The element Pd has an electron affinity of 54 kJ/mol.

Tables give the electron affinity of Ag as 126 kJ/mol.

Cd has no positive electron affinity: its atomic anion is unbound.

In the gas phase, In has an electron affinity of 37 kJ/mol as a free atom.

Sn's electron affinity is 107 kJ/mol.

In the gas phase, Sb has an electron affinity of 101 kJ/mol as a free atom.

Te has an electron affinity of 190 kJ/mol.

The electron affinity of I is 295 kJ/mol.

What is the electron affinity of Xe? It is zero or negative, since the atom doesn't bind an extra electron.

The electron affinity of the Cs atom is 46 kJ/mol.